Computed values

- SrLi₂O₂ in I4₁/amd: BEEF-vdW electron effective mass 0.46 m_e
- Sr3Zn2In3 in Cmcm: DFT (r2SCAN) unscreened plasma energy of free electrons 3.06 eV, least unscreened plasma energy over polarisations 2.26 eV, lowest plasmon 10.81 eV, plasmonic quality −ε1/ε2 at 633 nm 0.23, sunlight absorbed by an opaque piece 42 %, daylight through a 10 nm film 28 %
- amorphous Al66Na34 oxide: r2SCAN with HSE06's shift (remark: a learned potential made the glass) calculated Tauc gap 5.072 eV, refractive index at 633 nm 1.578
- AlO(OH) in Pmn21, at 300 K: DFT (r2SCAN) lattice thermal conductivity (a) 40 W/(m K), lattice thermal conductivity (b) 22 W/(m K), lattice thermal conductivity (c) 25 W/(m K) [expt.: thermal conductivity = 10.9 W/(m K) (polycrystal, 295 K, time-domain thermoreflectance)]
- Ni₆O₇ in P-1: hybrid DFT (HSE06) magnetic moment 0.00 μB/atom
- gold monochloride (AuCl) in I4₁/amd: HSE06+SOC undoped carriers of each sign (900 K) 3.1e+14 per cm³
- ScTiNbAu in P4mm: PET-OMat-S (machine-learned potential) formation energy -0.27 eV/atom
- Ag₂Zn (101) in I4/mmm, top layer Ag, then Zn: DFT (r2SCAN) outer atoms move out from slab middle (Ag) -0.13 Å
- Mg₂IrSb in P6₃/mmc: DFT (r2SCAN) states at Fermi level with spin-orbit coupling 0.21 per eV per atom
- gallium arsenide (110) [F-43m]/boron(11-20) [R-3m] interface: r2SCAN+rVV10 work of separation 1.71 J/m², shortest distance across 2.00 Å, interface dipole 0.256 eV
- TmAcWO6 in P312, Nb on W's site: r2SCAN with HSE06 band edges zero phonon line (electron capture at charge 0) 3.60 eV, relaxation energy (electron capture at charge 0) 1.39 eV, mean phonon energy (electron capture at charge 0) 41 meV, lower bound on the Huang Rhys factor (electron capture at charge 0) 33.7, classical barrier to nonradiative capture (electron capture at charge 0) 0.88 eV, emission peak if radiative (electron capture at charge 0) 2.21 eV
- YPtAl₃ in P2₁/m: DFT (r2SCAN) unscreened plasma energy of free electrons 4.51 eV, least unscreened plasma energy over polarisations 3.13 eV, lowest plasmon 15.78 eV, plasmonic quality −ε1/ε2 at 633 nm 0.05, sunlight absorbed by an opaque piece 41 %, daylight through a 10 nm film 23 %
- amorphous Si88Al12 oxynitride with 19% N: a learned potential density 2.460 g/cm³, number density 73.801 atoms/nm³, mean coordination of the cations 4.003
- Zr₂AgZn in P4mm: DFT (r2SCAN) reflectance (450 nm) 63 %, reflectance (550 nm) 59 %, reflectance (633 nm) 60 %, reflectance (650 nm) 59 %
- BaSi(PO₄)₂ in C2/m: DFT (r2SCAN) mean Bader basin volume (Ba) 24.4 Å³, mean Bader basin volume (Si) 2.4 Å³, mean Bader basin volume (P) 2.7 Å³, mean Bader basin volume (O) 14.5 Å³
- CaBi₂Te₄ in R-3m: r2SCAN+rVV10 field gradient Vzz (Ca) -0.31 ×10²¹ V/m², field gradient's asymmetry (Ca) 0.00, quadrupole coupling size (Ca) 0.310 MHz, highest NQR line (Ca) 0.066 MHz, field gradient Vzz (Bi) 3.83 ×10²¹ V/m², field gradient's asymmetry (Bi) 0.00